DFT results

Calculations on monoclinic Ba2CaH6P4O16 [P21/c] with r2SCAN yield a bulk modulus of 57 GPa.
With r2SCAN+rVV10, we obtain for monoclinic PdNiPt2Zr4 [Pm] ((001)-plane biaxial strain: -0.8%) a density of states within about 0.2 eV of the Fermi level of 0.713 states/eV per atom.
With r2SCAN, we obtain for tetragonal Rb2CuFeC6N6 [I4/mmm] a site moments (Cu) of 0.73 μB.
Calculations on a neutral Cd vacancy in Nd2CdGe2 [P4/mbm] (Cd-rich) with r2SCAN yield a defect formation energy of 1.30 eV.
With r2SCAN, we obtain for monoclinic Al2Zn3Ba2 [C2/m] a colour CIELAB (L*) of 81, a colour CIELAB (a*) of -1, a colour CIELAB (b*) of 3 and a colour CIELAB (C*) of 3.
In experiments on Ni2NbSn (Fm-3m), the Debye temperature is 206 K (calorimetric, low-temperature specific heat). With rev-vdW-DF2, we obtain for Ni2NbSn [Fm-3m] a longitudinal speed of sound of 4.96 km/s, a transverse speed of sound of 2.01 km/s and a Debye temperature of 264 K.
Calculations on skutterudite RhP3 with r2SCAN yield a nearest neighbours (P–P) of 2.24 Å and a nearest neighbours (Rh–P) of 2.35 Å.
Experimentally, SnCoCu2Se4 (I-42m) has a Debye temperature of 236 K (stannite, ceramic, 97% dense, 300 K, from elastic constants, ultrasonic). Calculations on stannite-type SnCoCu2Se4 with r2SCAN yield a mean phonon frequency of 147 cm-1, a Debye temperature of the mean phonon frequency of 282 K, a widest phonon gap of 9 cm-1, a zero point energy of 27.3 meV/atom and an isochoric specific heat at 298 K of 0.306 J/(g K).